1. Pt5PbP (P4/mmm): HSEsol+SOC calculated energy band gap 0.00 eV
2. alpha-beryllium oxide: WC calculated energy band gap 7.40 eV [measured: band gap = 10.6 eV (wurtzite)]
3. Mg2CdO3 (P-3m1): DD-RSH-CAM with spin-orbit coupling calculated energy band gap 4.98 eV
4. GeVTe3 (P-1, No. 2): HSE06 calculated energy band gap 0.90 eV
5. Rb4I3BrF4 (Amm2, No. 38), +0.5% [001] uniaxial strain: CAM-B3LYP calculated energy band gap 5.57 eV
6. Mg3Nb6O11 (P-3m1, No. 164): HSE06 calculated energy band gap 1.23 eV
7. C4H2Cl2N2S (P2_1/c, No. 14): r2SCAN+rVV10 calculated energy band gap 2.64 eV
8. C14H14Br4O5 (P-1, No. 2): HSE06 calculated energy band gap 4.56 eV
9. Na2CuRhF8 (P-1, No. 2): HSE06 calculated energy band gap 2.49 eV
10. In5P4Sb (I-4m2), -0.75% uniaxial strain along [001]: PBE0 calculated energy band gap 1.34 eV
11. MgHgTe2 (P3m1, No. 156): HSE06 calculated energy band gap 1.04 eV
12. PbCd4Te2Se3 (Cm, No. 8): HSEsol+SOC calculated energy band gap 1.78 eV